Computed values

According to DFT-HSE06, SiO2 (P1, #1) (uniaxial [100] strain of +2%) has a volume of 17 Å³ per atom. When unstrained SiO2 (P1) is measured, the volume is 14.74 Å³/atom (diffraction). According to DFT-r2SCAN, NiHf5 (P4/mmm, #123) (in the Hf5Pd lattice) has a lowest optical phonon at the zone centre (negative if imaginary) of 46.67 cm⁻¹. According to LAK, InSc4C2S (P-6m2, #187) has a volume of 18 Å³ per atom. At the DFT-r2SCAN level, double perovskite NbAlCa2O6 shows a calculated band gap of 4.0 eV. At the r2SCAN+rVV10 level, amorphous La-Nb-O (cation ratio La:Nb = 63:37) (remark: a learned potential made the glass) shows a harmonic heat capacity (100 K) of 0.181 J/(g K), a harmonic heat capacity (150 K) of 0.257 J/(g K), a harmonic heat capacity (200 K) of 0.312 J/(g K), a harmonic heat capacity (250 K) of 0.350 J/(g K), a harmonic heat capacity (300 K) of 0.377 J/(g K) and a harmonic heat capacity (400 K) of 0.412 J/(g K). According to DFT-r2SCAN, Ce2HS2F (P-6m2, #187) has an electron mass (in the ab plane) of 4.5 m_e and an electron mass (along c) of 1.5 m_e. At the DFT-PBEsol level, Al2CuO4 spinel shows an energy of formation of -2.3 eV per atom. In experiments on it, the formation enthalpy is -1823 kJ/mol (298 K). At the r2SCAN+rVV10 and r2SCAN level, Zn2CdSe3 (Cc, #9) shows an elastic constant (C44) of 20.6 GPa, an elastic constant (C55) of 19.9 GPa, an elastic constant (C66) of 26.7 GPa, an elastic constant (C15) of 9.5 GPa, an elastic constant (C25) of -8.7 GPa and an elastic constant (C35) of 0.2 GPa. According to DFT-PBEsol, anti-CdI2-type Ta2C (under biaxial strain of +3% in the (11-20) plane) has a density of states within about 0.2 eV of the Fermi level of 0.221 states/eV per atom, an energy relative to the unstrained cell of 38.78 meV/atom and a mean in-plane stress, positive in tension of 14.88 GPa. At the BEEF-vdW level, GaZnRh2 (P4/mmm, #123) shows a lowest optical phonon at the zone centre (negative if imaginary) of 117.4 cm⁻¹. According to DFT-HSE06, the (100) surface of WO(SO4)2 (P21/c) (ending in O over O, from the bulk band edges) has a surface ionization energy of 10.3 eV. According to r2SCAN+rVV10, Zn2SrSb2 (P-3m1, #164) has a states at the Fermi level of 0.010 per eV per atom.